Calculated properties

* MgMnRh2 (Fm-3m): r²SCAN crystal density 8.33 g cm⁻³, atomization energy per atom 4.42 eV/atom, N(EF) 0.528 per eV per atom
* TiNiGe half-Heusler: PBEsol mean atomic volume 14.6 Å3/atom
* NiCu2Zn (P4/mmm): PET-OMAD-S (machine-learned potential) single-crystal elastic constant C44 92.45 GPa, polycrystalline Poisson's ratio ν (Hill average) 0.319, vL (polycrystal) 5.178 km/s, isotropic aggregate VS 2.668 km/s, Debye characteristic temperature from elastic data 395.2 K
* AlB2-type TaB2 (P6/mmm): PBE mean atomic volume 9.1 Å3/atom [experiment: volume = 8.81 Å³/atom (diffraction)]